Compound & Space group & Theory & Formation energy per atom [eV per atom] & observed \\
\hline
NdB4 & P4/mbm, tetragonal & r²SCANh & -0.64 & formation enthalpy -266 kJ/mol, or -0.552 eV per atom (at 298 K) \\